DFT results

BeMg2Zn2Te5 in R3m, -2.4% uniaxial strain along [1-100] by DFT-PBEsol (remark: without LO-TO splitting) => top optical phonon 471 cm⁻¹
Cs2HfS3 in Cmcm, No. 63 by r2SCAN+rVV10 (remark: without LO-TO splitting) => top optical phonon 397 cm⁻¹
Ta5Pt in C2/m, No. 12 by PET-MAD-S 1.6 (machine-learned potential) (remark: without LO-TO splitting) => top optical phonon 175 cm⁻¹
TiWP2 in P-3m1, No. 164 by SevenNet-l3i5 (machine-learned potential) (remark: without LO-TO splitting) => top optical phonon 398 cm⁻¹
Mg2SiO4 in Fd-3m, No. 227, +3% biaxial strain in the (110) plane by DFT-r2SCAN (remark: without LO-TO splitting) => top optical phonon 803 cm⁻¹ [measured: unstrained Mg2SiO4 (spinel, Fd-3m): highest zone-centre phonon = 837 cm⁻¹ (powder, micro-Raman)]
Ba2BiTaO6 in R-3, at 5 GPa by DFT-PBEsol (remark: without LO-TO splitting) => top optical phonon 790 cm⁻¹
PdAgZnAl in F-43m, No. 216 by DFT-PBEsol (remark: without LO-TO splitting) => top optical phonon 243 cm⁻¹
Au3Pd2 in Immm, No. 71 by SevenNet-0 (machine-learned potential) (remark: without LO-TO splitting) => top optical phonon 131 cm⁻¹
WTi2O6 in P-31m, No. 162 by PET-OMat-S (machine-learned potential) (remark: without LO-TO splitting) => top optical phonon 713 cm⁻¹
Cu3AsSe3 in R3c, No. 161 by SevenNet-l3i5 (machine-learned potential) (remark: without LO-TO splitting) => top optical phonon 217 cm⁻¹
CrTeS in P3m1, No. 156 by r2SCAN+rVV10 (remark: without LO-TO splitting) => top optical phonon 348 cm⁻¹
BaAuGa3 in I4mm, No. 107 by DFT-r2SCAN (remark: without LO-TO splitting) => top optical phonon 176 cm⁻¹
Zr2N in I41/amd, No. 141 by DFT-PBEsol (remark: without LO-TO splitting) => top optical phonon 549 cm⁻¹
Ti2AlC in R-3m, No. 166, -1% biaxial strain in the (11-20) plane by DFT-PBEsol (remark: without LO-TO splitting) => top optical phonon 682 cm⁻¹
NbRe2Se2Te4 in P3m1, No. 156 by rVV10 (remark: without LO-TO splitting) => top optical phonon 262 cm⁻¹
SrAuBi in P63/mmc, No. 194 by DFT-r2SCAN (remark: doubtful: differences from other cells or methods may come from unequal k-meshes, smearings or other settings; without LO-TO splitting) => top optical phonon 123 cm⁻¹
Ta5Mn4Co in P4/mmm by MACE-MPA-0 (machine-learned potential) (remark: without LO-TO splitting) => top optical phonon 260 cm⁻¹
Re2MoS5Se in Cm, No. 8 by rVV10 (remark: without LO-TO splitting) => top optical phonon 397 cm⁻¹
Al2GeS in I-42d, No. 122, -0.5% biaxial strain in the (110) plane by DFT-PBEsol (remark: without LO-TO splitting) => top optical phonon 391 cm⁻¹
Hf2ZrSnO8 in I-42m, No. 121 by SevenNet-0 (machine-learned potential) (remark: without LO-TO splitting) => top optical phonon 685 cm⁻¹
LaMo2Si2C in P4/mmm, No. 123 by PET-OMAD-S (machine-learned potential) (remark: without LO-TO splitting) => top optical phonon 582 cm⁻¹
V2SiO5 in Fddd, No. 70 by r2SCAN+U (remark: without LO-TO splitting) => top optical phonon 991 cm⁻¹
LaW2Si2C in P4/mmm, No. 123 by MACE-MPA-0 (machine-learned potential) (remark: without LO-TO splitting) => top optical phonon 519 cm⁻¹
Sr2Ag2HfSe5 in C2/m, No. 12 by DFT-r2SCAN (remark: without LO-TO splitting) => top optical phonon 207 cm⁻¹